ordered Cs₂Si₀.₅Ge₀.₅S₃ [Cm, #8] by PET-MAD-S 1.6+D3(BJ) (machine-learned potential) => lowest optical phonon at the zone centre (negative if imaginary) 30.32 cm⁻¹
C₁₈H₂₈N₄O₈ [P1̄, #2] by r2SCAN+rVV10 => mean Bader charge (C) 0.59 e, mean Bader charge (H) 0.18 e, mean Bader charge (O) -1.27 e, mean Bader charge (N) -1.36 e
actinium magnesium chromium oxide (Ac₄MgCr₃O₁₂) [P1̄, #2] by r2SCAN+U => net spin moment (with spin-orbit coupling) 2.00 μB per formula unit
ordered Mg₀.₅Hg₀.₅O [R3̄m, #166] by r2SCAN+D3(BJ) (remark: doubtful: it includes the strain energy of another functional's geometry) => energy of formation -1.71 eV/atom
cesium neptunium iodide (CsNpI₄) [C2/c, #15], Mössbauer hyperfine parameters of 237Np by r²SCAN => isomer shift against NpAl2 (Np) 28 mm/s
V-Co-Ga compound V₂CoGa [Ama2, #40] by AM05 (remark: doubtful: it includes the strain energy of another functional's geometry) => energy of formation -0.26 eV/atom
monoclinic ZrO2 [P21/c], Ca on Zr's site next to Sr on Zr's site by r²SCAN => binding energy (positive if they attract) (Ca_Zr(-2) + Sr_Zr(-2) → Ca_Zr–Sr_Zr(-4)) -0.63 eV
rhodonite (manganese metasilicate) [P1̄, #2], (11̄1) facet, O (out of MnO₂) termination above Mn (out of MnSiO₂), O (out of MnO), Mn (out of MnO), SiO₂ (out of MnSiO₂), O, MnO (out of MnO₂) and MnSiO, from the bulk band edges by r2SCAN+U => surface electron affinity 2.53 eV
Cu2Cd3Br8 [C2/m] by r2SCAN+rVV10 => exfoliation energy 14.2 meV/Å², exfoliation energy 60 meV/atom, layer ionisation energy 5.89 eV, layer electron affinity 3.64 eV, layer thickness between outermost nuclei 3.26 Å
ordered Mg₀.₂Cd₀.₈O [I4̄, #82], -2.25% [001] uniaxial strain, lateral dimensions fixed by PBEsol0+SOC => lowest optical phonon at the zone centre (negative if imaginary) 83.21 cm⁻¹
(010)-oriented Ba₂CoB₂O₆ surface [C2/m, #12], thickness t = 7.9 Å by PBEsol+DMFT (remark: not the ground state) => largest lasting moment of a d shell in the paramagnet 2.901 μB, largest instantaneous moment of a d shell 2.919 μB
copper iron rhodium oxide (CuFeRhO₄) [C222₁, #20] by r2SCAN+U => hole mass (along b) 3.3 m_e, hole mass (along c) 4.3 m_e, hole mass (along a) 5.4 m_e
ThOS (thorium oxysulfide) [P4/nmm, #129] by HSE06+D3 => volume 17.1 Å³/atom; vs expt.: volume = 17.62 Å³/atom (100 K, diffraction)
SbSe₂ [C2/m, #12], Se monovacancy (VSe), 4i site, fractional coordinates 0.41, 0, 0.44, growth regime where this defect forms most readily by r2SCAN+rVV10 with HSE06 band edges (remark: further charges may be stable) => formation energy with Fermi level in mid gap 0.38 eV
VReN₄H₄ [Pmma, #51] by r2SCAN+rVV10 with the gap of HSE06, with independent particles => highest principal refractive index at 1550 nm 3.33
Ca₂UO₅ (dicalcium uranate) [P2₁/c, #14] by r²SCAN => energy above hull 26 meV/atom, cohesive energy 6.40 eV/atom, density 5.67 g/cm³, formation energy with spin-orbit coupling -3.449 eV/atom; vs expt.: density = 5.55 g/cm³ (294.65 K)